Computed values

With PET-OMat-S (machine-learned potential), we obtain for Y3AgAl3Si2 (space group P-62m) a lowest zone-centre optic mode frequency (negative when imaginary) of 100.0 cm^-1. With HSE06 hybrid DFT, we obtain for In2B3N5 (space group I-4m2) a lowest zone-centre optic mode frequency (negative when imaginary) of 47.15 cm^-1. With r2SCAN+D3(BJ), we obtain for Ba2 Ga1 O6 Sb1 (space group Fm3̄m, No. 225) a lowest zone-centre optic mode frequency (negative when imaginary) of 136.8 cm^-1 and a refractive index difference ne − no of 0.000. With GGA-PBEsol, we obtain for TiVMo2O6 (space group R3) (remark: doubtful: it relaxed to a cell whose proportions differ from the given one's by over 8%) a lowest zone-centre optic mode frequency (negative when imaginary) of 90.93 cm^-1. With r2SCAN meta-GGA, we obtain for silicon (Si) (space group Ia3̄, No. 206) (remark: metallic, and in good metals electrons carry most of the heat; the lattice part leaves out scattering by electrons, so may be too high) a lowest zone-centre optic mode frequency (negative when imaginary) of 175.0 cm^-1, an isotropic average of the lattice thermal conductivity tensor at 300 K of 36.23 W/m·K and a mean κ_lat of the monoisotopic crystal at T = 300 K of 37.43 W/m·K. As measured, it has a thermal conductivity of 20 W/(m K) (polycrystal, 300 K, measured total). With DFT-LDA, we obtain for Cl6 Mo1 (space group P3̄1m, No. 162) a lowest zone-centre optic mode frequency (negative when imaginary) of 75.00 cm^-1. Calculations on L12 Fe₃Ga (space group Pm3̄m, No. 221) with optB86b-vdW yield a lowest zone-centre optic mode frequency (negative when imaginary) of 187.7 cm^-1. Calculations on Ti2ZnSn (space group P4/mmm) with DFT-LDA yield a lowest zone-centre optic mode frequency (negative when imaginary) of 147.9 cm^-1. With HSE06 hybrid DFT, we obtain for LiCu3 (space group Pm-3m) (+1.2% shear strain between [110] and [001]) a lowest zone-centre optic mode frequency (negative when imaginary) of 158.0 cm^-1. Calculations on Pt2 Y2 Zn1 (space group Immm, No. 71) with PET-MAD-S 1.6 (machine-learned potential) yield a lowest zone-centre optic mode frequency (negative when imaginary) of 84.72 cm^-1. Calculations on Al2 Au1 La1 Zn1 (space group I4̄m2, No. 119) with HSE06 hybrid DFT yield a lowest zone-centre optic mode frequency (negative when imaginary) of 54.42 cm^-1. With PET-OMAD-S (machine-learned potential), we obtain for L12 AgCu₃ (on the lattice of PdCu3) a lowest zone-centre optic mode frequency (negative when imaginary) of 142.2 cm^-1. Calculations on Au1 In1 Te4 (space group C2/m, No. 12) (+3% biaxial strain in the (001) plane) with r2SCAN meta-GGA (remark: doubtful: the cell's symmetry or starting geometry may have kept it from a lower structure) yield a lowest zone-centre optic mode frequency (negative when imaginary) of -65.54 cm^-1. Calculations on Ca1 F6 Re1 (space group R3̄, No. 148) (+1% biaxial strain in the (11-20) plane) with HSE06 hybrid DFT yield a lowest zone-centre optic mode frequency (negative when imaginary) of 19.21 cm^-1. With MACE-MPA-0 (machine-learned potential), we obtain for NiAs-type aluminum phosphide (space group P6₃/mmc, No. 194) a lowest zone-centre optic mode frequency (negative when imaginary) of 152.8 cm^-1. With HSE06 hybrid DFT, we obtain for Ag2 Fe1 Pd3 (space group P4/mmm, No. 123) a lowest zone-centre optic mode frequency (negative when imaginary) of 71.54 cm^-1. Calculations on As1 Ga5 P1 Sb3 (space group R3m, No. 160) (+1.5% uniaxial strain along [11-20], other dimensions held) with PET-OMat-S (machine-learned potential) yield a lowest zone-centre optic mode frequency (negative when imaginary) of 34.19 cm^-1. With r2SCAN meta-GGA, we obtain for Cd2 Pb2 S3 Te1 (space group Cm, No. 8) (+1.6% uniaxial strain along [010], other dimensions held) (remark: doubtful: this method may have relaxed the cell to another structure than the given one) a lowest zone-centre optic mode frequency (negative when imaginary) of 20.38 cm^-1. Calculations on Ta4 W5 (space group P3̄m1, No. 164) with r2SCAN meta-GGA yield a lowest zone-centre optic mode frequency (negative when imaginary) of 106.9 cm^-1. With HSE06 hybrid DFT, we obtain for Cs1 Na1 Sb2 Zn2 (space group P3̄m1, No. 164) a lowest zone-centre optic mode frequency (negative when imaginary) of 39.58 cm^-1. Calculations on Cu1 Rh3 (space group P4/mmm, No. 123) with rev-vdW-DF2 yield a lowest zone-centre optic mode frequency (negative when imaginary) of 129.6 cm^-1. With HSE06 hybrid DFT, we obtain for Pt1 V1 (space group P2₁/m, No. 11) (on the lattice of VNi) a lowest zone-centre optic mode frequency (negative when imaginary) of 119.6 cm^-1. With r2SCAN meta-GGA, we obtain for Cs2NaCdF6 (space group Fm-3m) (+1.2% biaxial strain in the (001) plane) a lowest zone-centre optic mode frequency (negative when imaginary) of 70.49 cm^-1. Calculations on Cs2 H4 Mg1 (space group I4/mmm, No. 139) with r2SCAN meta-GGA yield a lowest zone-centre optic mode frequency (negative when imaginary) of 61.44 cm^-1.